DFT results

LDA gives tetragonal KAgC2 (space group No. 123) (remark: without LO-TO splitting) a highest-frequency Γ mode without LO–TO splitting of 2011 cm^-1. Measurements on it find a highest zone-centre phonon of 1963 cm⁻¹ (Raman).
r2SCAN predicts that orthorhombic Ta2P (space group No. 58) has a (ρλ)_max (worst transport axis) of 32.4 ×10⁻¹⁶ Ω m².
r2SCAN gives orthorhombic Pd2ZrGa (space group No. 59) an average atomic basin volume of palladium from Bader analysis of 18.5 Å³, an average atomic basin volume of zirconium from Bader analysis of 13.1 Å³ and an average atomic basin volume of gallium from Bader analysis of 15.1 Å³.
r2SCAN predicts that KH4C2PO6 (space group P21) has a phonon cut-off frequency ν_max of 3113 cm^-1, a phonon band centre of 865 cm^-1, a Debye temperature from the mean phonon frequency of 1659 K, a maximum phonon gap width Δω_max of 752 cm^-1, an energy of zero-point lattice vibrations of 160.8 meV per atom and a mass-specific isochoric heat capacity at 298 K of 0.873 kJ/(kg K).